DFT results

With r2SCAN with HSE06 band edges, we obtain for a substitutional F impurity at the O site in Fr3LuO8P2 (P-3m1) (Wyckoff 2d, x = 1/3, y = 2/3, z = 0.87) a photoluminescence linewidth at room temperature for recombination of a valence-band hole with the defect in charge state -1 of 0.82 eV. Calculations on MgScON (P4/mmm) with r²SCAN yield a ⟨ħω_LO⟩ of 85 meV. With LDA, we obtain for AuNi2Sn (P4/mmm) an average volume per atom of 13.9 Å3/atom. With r²SCAN, we obtain for a (11-20) slab of swedenborgite (Be4NaO7Sb) (half a layer of Be2O4 termination above NaBe2SbO3) an out-of-plane displacement of outer oxygen atoms (positive away from the slab centre) of -0.05 Å and an out-of-plane displacement of outer beryllium atoms (positive away from the slab centre) of -0.17 Å. With r²SCAN, we obtain for Ca2LaAg2Sn2 (R-3m) an average interband ε₂ between 800 and 2500 nm of 14. With SCAN0, we obtain for ordered Si0.5Ge0.5O2 (I-4) a calculated minimum vertical band gap of 7.902 eV. With r²SCAN, we obtain for MgCuP (P4/nmm) an elastic tensor component C11 of 190 GPa, an elastic tensor component C12 of 25.4 GPa, an elastic tensor component C13 of 74.9 GPa, an elastic tensor component C33 of 171 GPa, an elastic tensor component C44 of 66.0 GPa and an elastic tensor component C66 of 20.3 GPa. Calculations on ordered Rb0.5K0.5Sn0.5Si1.5As3 (C2/c) (temperature: 300) with r²SCAN yield a lattice thermal conductivity along the most conductive direction at room temperature (BTE, r2SCAN) of 0.85 W/mK, a mean κ_lat at room temperature with no phonon–isotope scattering (r2SCAN phonon BTE) of 0.64 W/mK, a 4-phonon to total scattering rate ratio for heat-carrying modes (phonon BTE, r2SCAN, 300 K) of 23.7 %, a phonon mean free path at 50% cumulative lattice thermal conductivity at room temperature (BTE, r2SCAN) of 3.4 nm, a r2SCAN phonon thermal conductivity in the a direction at room temperature from Boltzmann transport theory of 0.85 W/mK and a lattice thermal conductivity along the b axis at room temperature (BTE, r2SCAN) of 0.79 W/mK. With r2SCAN+U, we obtain for F6RaV (C2/m) an average volume per atom of 14.9 Å3/atom. Calculations on Ga2Mn (P4/mmm) with LDA yield a density of electronic states g(E) within roughly 0.2 eV on either side of the Fermi level of 0.511 states/eV per atom, a mean carrier speed at the Fermi energy of 3.683 10⁵ m/s, a spin polarization near EF of -1.95 % and a maximum local spin moment of 1.474 μ_B. With r2SCAN+rVV10 with HSE06 band edges, we obtain for the Ga2O3(0001) (corundum structure)/Ag(111) interface a ΦBn of 2.14 eV. Calculations on Al6Au2Pd (Immm) with r²SCAN yield a mean Bader atomic volume of palladium of 35.2 Å^3, a mean Bader atomic volume of gold of 37.5 Å^3 and a mean Bader atomic volume of aluminum of 8.3 Å^3. Calculations on F4Sn (P21/c) with r2SCAN+rVV10 yield an E above hull of 30 meV/atom, an atomisation energy per atom of 4.05 eV/atom, a calculated density of 4.83 g/cm³ and a spin-orbit-corrected formation energy per atom of -2.638 eV/atom. As measured, F4Sn (I4/mmm) has a cohesive energy of 3.69 eV per atom (heats of formation) and a formation enthalpy of -1171 kJ/mol. As measured, F4Sn (tetragonal, I4/mmm) has a density of 4.78 g/cm³ (298 K). With r2SCAN+U, we obtain for KCu7CdO2(SeO3)2Cl9 (P63/mmc) a Weiss temperature θW of -28 K. Calculations on C8H16N4S2 (P-1) with r2SCAN+rVV10 yield an E above hull of 175 meV/atom, an atomisation energy per atom of 4.25 eV/atom and a calculated density of 1.42 g/cm³. Calculations on Mg3Au2Zn3 (Cmcm) with r²SCAN yield a bare intraband plasma frequency ħω_p of 5.99 eV, a smallest eigenvalue of the unscreened plasma frequency tensor of 5.52 eV, an energy of the lowest plasmon mode of 12.09 eV, a plasmonic FOM (−Re ε/Im ε) at 633 nm of 1.0, an opaque-surface solar absorptance α_sol of 21 % and a fraction of daylight transmitted by a 10-nm-thick film of 22 %. Calculations on Ir3Nb (P63/mmc) with r²SCAN yield a 4d orbital population per Nb atom (occupied states) of 4.2, a normalized first moment of the occupied Nb 4d projected density of states about EF of -3.45 eV, a 5d orbital population per Ir atom (occupied states) of 7.8 and a normalized first moment of the occupied Ir 5d projected density of states about EF of -3.63 eV. With r²SCAN, we obtain for alpha-AgVO3 (C2/c) a band gap pressure coefficient of -40.1 meV/GPa, a calculated derivative of the band gap with respect to ln V of 1.43 eV, a calculated dE_g^dir/d ln V of 2.34 eV and a B of 35.7 GPa. Calculations on GeLaO6Sb (P312) with r²SCAN yield a calculated density of 5.97 g/cm³, a signed distance to the hull of all other phases (positive above) of -37 meV/atom and an atomisation energy per atom of 5.41 eV/atom. Calculations on Ce2Li3NpSe6 (C2/m) with r2SCAN shifted to the HSE06 gap yield a calculated offset of the absorption onset above the band gap of 0.14 eV, an optical absorption edge at 10 μm⁻¹ (direct transitions only) of 2.75 eV, a direct-transition absorption coefficient α(589 nm) of 0.31 per μm and an ideal solar cell efficiency for a 0.5 μm thick absorber with direct absorption only of 15.2 %. With r²SCAN, we obtain for FePd14W (P4/mmm) a W 5d projected DOS at the Fermi level (states/eV per W atom) of 1.02, a Fe 3d projected DOS at the Fermi level (states/eV per Fe atom) of 0.65 and a Pd 4d projected DOS at the Fermi level (states/eV per Pd atom) of 0.75. Calculations on AgIn4Y5 (P4/mmm) with r²SCAN yield a B0 of 63 GPa. Calculations on AlTaTi2 (P4/mmm) with r²SCAN yield a N(EF) with SOC of 0.81 per eV per atom and a binding energy per atom relative to free atoms (SOC included) of 5.33 eV/atom. With r²SCAN, we obtain for BaInNi2 (P63/mmc) (remark: metallic, and in good metals electrons carry most of the heat) a bulk/shear modulus ratio of 2.88, a vl of 3.67 km/s, a transverse acoustic velocity of 1.79 km/s, a Debye-averaged speed of sound of 2.01 km/s, a Debye temperature θD of 209 K and a minimum lattice thermal conductivity of 0.49 W/mK. Calculations on CCrNa2O7S (P21/m) with r2SCAN+U yield a shortest C–O distance of 1.25 Å, a shortest S–O distance of 1.46 Å, a shortest Cr–O distance of 2.03 Å and a shortest Na–O distance of 2.29 Å. With r²SCAN, we obtain for ThCr2Si2-type Co2Si2Sr an average volume per atom of 16.5 Å3/atom. With r2SCAN+rVV10 shifted to the HSE06 gap, we obtain for Na2Se2TeZr (C2/m) a static index of refraction (electronic only) of 2.71, a high-frequency dielectric constant of 7.34, a RI at 589 nm of 3.50, a long-wavelength birefringence of 0.228, a birefringence value (Δn) at λ = 589 nm of 0.521 and an optical absorption edge at 1 μm⁻¹ (direct transitions only) of 2.08 eV. Calculations on C2O6V (C2/c) with HSE06 yield a magnitude of the largest V magnetic moment within atomic spheres of 0.80 μ_B. With r2SCAN+SOC, we obtain for Ba4GdO8Sb (Cmmm) a magnetization due to electron spin of 0.34 T. With HSE06, we obtain for InP3Si (Pnma) a calculated VBM–CBM gap of 0.50 eV. Calculations on LiSb2Sr (Pnma) with r2SCAN+rVV10 yield an average volume per atom of 28.5 Å3/atom. With r²SCAN, we obtain for Mn3PtSi4 (R3) an average volume per atom of 12.5 Å3/atom.